Calculated properties

HSEsol gives ordered CdS0.375Se0.625 in R3m, #160 a volume of 27 Å³/atom.
Measurements on InS (Pnnm) find a volume of 23.29 Å³/atom (diffraction). vdW-DF3-opt2 gives indium monosulfide (InS) in P63/mmc, #194 a volume of 27 Å³/atom.
PBEsol predicts that LaYO2Te in I4mm, #107 ((001)-plane biaxial strain: -2.4%) has a volume of 19 Å³/atom.
PBEsol predicts that CdIn2SnAs3P in Cm (Cm order with 67% unlike pairs) has a volume of 27 Å³/atom.